Simulation summary

NbSiAs [P4/nmm], -3.6% biaxial strain in the (001) plane
functional: DFT (PBEsol)
volume: 15.0 Å³/atom
measured: unstrained NbSiAs (P4/nmm): volume = 16.04 Å³/atom (diffraction)

tetragonal TiTaCo₄Ge₂ [#123]
functional: r2SCAN meta-GGA
magnetic moment: 0.62 μB/atom